* spinel CdCr2Se4 (#227), using the r²SCAN-relaxed structure: r2SCAN with its own U and V m_spin(Cr) 3.32 μB
* monoclinic NaNpO3 (#9): r2SCAN electron DOS effective mass 7.3 m_e, 300 K effective density of conduction-band states NC 4.9e+20 cm^-3, energy separation to the next conduction band of the same spin 0.00 eV, ΔE from CBM to opposite-spin CBM 0.40 eV, hole mass 6.7 m_e, density-of-states mass md* for holes 6.6 m_e
* β-FeSO4: PBE0 volume 12.0 Å³ per atom [experiment: volume 11.81 Å³/atom (293 K, diffraction)]
* cotunnite-type PbBr2, (001) face, top layer Br, then Pb, from the bulk band edges: r2SCAN+rVV10 surface electron affinity χ 3.12 eV
* orthorhombic ordered Zr0.5Ti0.5S (#51): SevenNet-l3i5 (machine-learned potential) volume 16.5 Å³ per atom
* WMoTeS3 (P3m1): r2SCAN+rVV10 G-modulus 37.5 GPa, Young's modulus 91.9 GPa, Poisson ratio 0.23, theoretical density 7.06 g cm⁻³, bulk modulus under hydrostatic loading 41.0 GPa, universal elastic anisotropy index 4.5
* LiCu2PSe4 (I-42m): vdW-DF-cx formation energy -0.26 eV atom⁻¹
* tetragonal LaCuAl3 (#107): r2SCAN theoretical density 4.80 g cm⁻³, energy above the lowest-energy combination of other phases -31 meV atom⁻¹, cohesion energy 4.23 eV atom⁻¹, density of states at the Fermi energy 0.27 per eV per atom